DFT results

Formula  Symmetry  Theory  r2SCAN Eg w/o SOC [eV]  lab value
BaLaF5  C2/c  r2SCAN meta-GGA  7.49  -
K3MgH5  I4/mcm  r2SCAN meta-GGA  3.82  -
ordered Rb0.5K0.5Te  P-62m  r2SCAN meta-GGA  0.70  -
Rb2Zr(IO3)6  R-3  r2SCAN meta-GGA  3.85  -
3R-WSe2  R3m  r2SCAN meta-GGA  1.18  WSe2 (2H, P63/mmc): band gap = 1.2 eV (bulk, indirect)
Rb4Ta2S11  Pca21  r2SCAN meta-GGA  1.96  -
C12H9AgN4O3  P-1  r2SCAN meta-GGA  2.42  -
RbKLiAlF6  R-3m  r2SCAN meta-GGA  8.54  -
C7H8ClNOZn  P212121  r2SCAN meta-GGA  3.60  -
CsKCaF4  I4mm  r2SCAN meta-GGA  6.83  -
BiCu3Se3  R-3  r2SCAN meta-GGA  0.82  -
ordered In0.25Ga0.75N  P3m1  r2SCAN meta-GGA  1.07  In0.25Ga0.75N (alloy, wurtzite, P63mc): band gap = 2.71 eV (film, spectroscopic ellipsometry)
AgHgBrF2  P21/m  r2SCAN meta-GGA  0.71  -
Tl6Si2O7  P-3  r2SCAN meta-GGA  1.76  -
Fr2CaH4  I4/mmm  r2SCAN meta-GGA  3.13  -